Computed values

LaZrPt2Ge2 (space group P-3m1, No. 164); DFT (PBEsol); lowest optical-branch frequency at the BZ center (negative for an imaginary mode): -59.29 1/cm
Ti2CoMg (space group F-43m, No. 216); BEEF-vdW (remark: doubtful; without LO-TO splitting); highest phonon wavenumber at q = 0 (without LO–TO splitting): 321 1/cm
Ca4IrO6 (space group R-3c, No. 167); HSE06 hybrid DFT (remark: the magnetic order is undecided); highest magnetic moment on any atom: 0.50 μB; saturation magnetisation μ_0M_s: 0.08 T; energy of the lowest non-ferromagnetic order relative to the ferromagnetic state: -1 meV per magnetic atom; vs expt.: ordered moment = 0.42 μB (for Ir, taking the moments' arrangement from a calculation, at 4 K, by neutron diffraction, on a powder)
AgMnInS3 (space group P1, No. 1), -1% biaxial strain in the (001) plane; PBEsol+DMFT; largest long-lived d-shell local moment in the paramagnetic state: 4.702 μB; max. d-shell μ_inst: 4.734 μB
Heusler Co2MnGa (space group Fm-3m, No. 225), Re_Mn, 12.5% Re; PBEsol+DMFT; largest long-lived d-shell local moment in the paramagnetic state: 3.392 μB; max. d-shell μ_inst: 3.582 μB
TmMoO4F (space group C2/m), interstitial H, in the growth that favours it most; r2SCAN with HSE06 band edges; formation energy (charge +1, Fermi level at VBM): -2.40 eV; formation energy (charge 0, Fermi level at VBM): 1.51 eV; formation energy (charge -1, Fermi level at VBM): 6.24 eV
Cs3Sc(BO3)2 (space group P21); r2SCAN meta-GGA; volume per atom: 20.1 Å3/atom
C6H6N6O3 (space group P21/m, No. 11); r2SCAN+rVV10; ΔE_hull: 592 meV atom⁻¹; cohesion energy: 4.55 eV atom⁻¹; density ρ: 1.68 g cm⁻³
YAuRu2O6 (space group Cm, No. 8); r2SCAN meta-GGA (remark: the magnetic order is undecided); highest magnetic moment on any atom: 1.33 μB; saturation magnetisation μ_0M_s: 0.07 T; magnitude of the spin polarization at the Fermi level: 17 %; energy of the lowest non-ferromagnetic order relative to the ferromagnetic state: -3 meV per magnetic atom
Sc2Co2Al (space group Immm, No. 71); r2SCAN meta-GGA; ΔEf: -0.37 eV atom⁻¹
MoFe2P12 (space group Pbcn, No. 60); r2SCAN meta-GGA; average QTAIM charge of Mo: 0.97 e; average QTAIM charge of Fe: 0.33 e; average QTAIM charge of P: -0.14 e
Y2CdAg (space group Fm-3m, No. 225); r2SCAN meta-GGA; electronic DOS in a window of about ±0.4 eV centered on the Fermi energy: 0.779 states/eV per atom
Ag2ZnSiSSe3 (space group Cm, No. 8); DFT (PBEsol); lowest optical-branch frequency at the BZ center (negative for an imaginary mode): 39.92 1/cm
AuVS2 (space group R-3m, No. 166); HSE06 hybrid DFT; calculated band-gap energy: 0.62 eV
HfVGa (space group P4/nmm, No. 129); DFT-LDA; electronic DOS in a window of about ±0.4 eV centered on the Fermi energy: 0.892 states/eV per atom
Ti2WP2 (space group P4/mbm); r2SCAN meta-GGA; volume per atom: 14.1 Å3/atom
FrVBr3 (space group P63/mmc, No. 194); r2SCAN+U+rVV10; T_ord (mean field): 363 K; TCW: -379 K
Y5In4Al (space group P4/mmm); r2SCAN meta-GGA; spectral width of the hyperbolic regime: 0.00 eV; average interband contribution to Im(ε) in the 800–2500 nm range: 30
amorphous aluminum silicon oxide (Si/(Al+Si) = 0.36); r2SCAN meta-GGA (remark: a learned potential made the glass); ΔEf: -3.020 eV atom⁻¹
KCuCrF6 (space group P21/c, No. 14); r2SCAN+U; elastic constant C44: 28.7 GPa; elastic constant C55: 12.6 GPa; elastic constant C66: 17.8 GPa; elastic constant C15: 3.1 GPa; elastic constant C25: 4.1 GPa; elastic constant C35: 6.0 GPa
cerussite (PbCO3), H_i, in the growth that favours it most; r2SCAN with HSE06 band edges; ΔHf (EF = E_VBM + Eg/2): 0.94 eV
Y4AlIn3O12 (space group P-1); r2SCAN meta-GGA; volume per atom: 12.3 Å3/atom
C10H13ClN6O3 (space group P-1, No. 2); r2SCAN with spin–orbit coupling; r2SCAN gap with SOC: 3.37 eV
YFeIr (space group Imma); r2SCAN meta-GGA; Fe–Fe nearest-neighbor distance: 2.55 Å; dNN(Fe–Ir): 2.63 Å; dNN(Y–Fe): 3.01 Å